Calculated properties

- hcp Cd, shear strain of +1.5% between the [0001] and [11-20] directions: PBEsol room-temperature resistivity 8.1 micro-ohm cm [experiment: unstrained Cd (hcp, P63/mmc): resistivity 6.8 μΩ cm (293 K)]
- WMo3 (space group P4/mmm): PBEsol room-temperature resistivity 5.4 micro-ohm cm
- TaRhAl2 (space group P4/mmm): PBEsol room-temperature resistivity 17.8 micro-ohm cm
- In1 Sb1 (space group Pm-3m, cubic), at the lattice parameters of RhIn: r2SCAN room-temperature resistivity 2.8 micro-ohm cm
- rock-salt TiC (space group Fm-3m, cubic), [111] axis strained uniaxially by -1%: r2SCAN room-temperature resistivity 11.6 micro-ohm cm [experiment: unstrained TiC (NaCl type, Fm-3m): resistivity 60 μΩ cm]
- Hf2 N3 Ti1 (space group P-3m1, trigonal), at the lattice parameters of Hf2TiC3: PBEsol room-temperature resistivity 27.0 micro-ohm cm
- Pt2Ga3 (space group P-3m1), on the lattice of Pt2Cu3: PBEsol room-temperature resistivity 14.1 micro-ohm cm
- Ir1 Sn1 (space group P-62m, hexagonal): r2SCAN room-temperature resistivity 5.5 micro-ohm cm
- C1 N1 Nb1 Zr1 (space group P3m1, trigonal): r2SCAN room-temperature resistivity 24.2 micro-ohm cm
- CaIrSi3 (space group I4mm): PBEsol room-temperature resistivity 29.8 micro-ohm cm
- ZrTaCN (space group P3m1): r2SCAN room-temperature resistivity 23.5 micro-ohm cm
- Al2 Cu1 Ru1 (space group P4/mmm, tetragonal): PBEsol room-temperature resistivity 9.4 micro-ohm cm
- Ti2AlC MAX phase, under 15 GPa pressure: PBEsol room-temperature resistivity 9.2 micro-ohm cm [experiment: Ti2AlC (P63/mmc) at ambient pressure: resistivity 36 μΩ cm (295 K)]
- Cu3 Ni1 (space group P4/mmm, tetragonal): PBEsol room-temperature resistivity 3.0 micro-ohm cm [experiment: Cu0.75Ni0.25 (alloy, Fm-3m): resistivity 30.6 μΩ cm (polycrystal, 293 K, annealed, nominal composition)]
- β-brass (CuZn) (space group Pm-3m), -1% biaxial strain in the (111) plane: r2SCAN room-temperature resistivity 3.8 micro-ohm cm [experiment: unstrained CuZn (Pm-3m): resistivity 6 μΩ cm (298 K)]
- C1 Ga1 Nb2 (space group P63/mmc, hexagonal), at the lattice parameters of Nb2CP: PBEsol room-temperature resistivity 18.3 micro-ohm cm